Within r2SCAN, Hf3Pb (I4/mmm) is found to have a volume of 22.3 Å³ per atom. Within r²SCAN+rVV10, KSr2SbS4 (Cm) is found to have a density of 3.46 g/cm³, an energy above competing phases of 35 meV/atom and a cohesive energy of 4.13 eV/atom. Within r2SCAN, BaCu2Ge2 (I4/mmm) is found to have a density of 6.78 g/cm³, an energy above competing phases of 37 meV/atom, a cohesive energy of 3.86 eV/atom and a states at Fermi level of 0.37 per eV per atom. Within spin-polarised G0W0 from HSE06, MgCoFe4O8 (F-43m) (start: HSE06) is found to have a margin from the conduction edge up to the lowest empty d level by G0W0 from HSE06 of 0.00 eV. Mg2ScTaO6 (P-1) was studied in HSE06, where its calculated band gap equals 5.78 eV. Within PBEsol, LiScS2 (R-3m) (pressure: 8 GPa) is found to have a lowest optical phonon at the zone centre (negative if imaginary) of 241.1 cm⁻¹, a mean lattice thermal conductivity at 300 K of 12.18 W/(m K), a lattice thermal conductivity across the c axis at 300 K of 14.54 W/(m K), a lattice thermal conductivity along the c axis at 300 K of 7.449 W/(m K) and a mean lattice thermal conductivity at 300 K with a single isotope of each element of 12.42 W/(m K). BaGe3 (P63/mmc) was studied in r2SCAN, where its energy of formation equals -0.40 eV per atom. Within PET-OMAD-S (machine-learned potential), PtZnAl4 (I422) (+1.6% strain along [001], no Poisson relaxation) is found to have an energy relative to the unstrained cell of 2.253 meV/atom and a uniaxial stress, positive in tension of 2.712 GPa. Within r2SCAN, YCo4Ni8 (I4/mmm) is found to have a net moment of 0.91 μB per atom. rutile-type silica ([100] axis strained uniaxially by -1%) was studied in PBEsol, where its shear modulus (Hill average) equals 216.3 GPa, its Young's modulus (Hill average) equals 523.7 GPa, its energy relative to the unstrained cell equals 0.838 meV/atom, its uniaxial stress, positive in tension equals -3.110 GPa and its Poisson's ratio (Hill average) equals 0.211. Experimentally, unstrained SiO2 (P42/mnm) has a Young's modulus of 531 GPa (ultrasonic sound velocities). Experimentally, unstrained SiO2 (stishovite, P42/mnm) has a shear modulus of 220 GPa and a Poisson's ratio of 0.217. Within PBE, InBN2 (P-4m2) is found to have a hole mass (harmonic mean over directions) of 0.281 m_e, a shear modulus (Hill average) of 110.0 GPa, a Young's modulus (Hill average) of 280.1 GPa, an elastic constant C11 of 375.3 GPa and an elastic constant C12 of 69.84 GPa. Within PBEsol, silicon carbide (P3m1) (+1.5% biaxial (0001) strain at constant perpendicular cell length) is found to have a mean distance to the nearest neighbour of 1.808 Å, a shortest distance from C to its first shell of neighbours of 1.613 Å and a longest distance from C to its first shell of neighbours of 1.912 Å.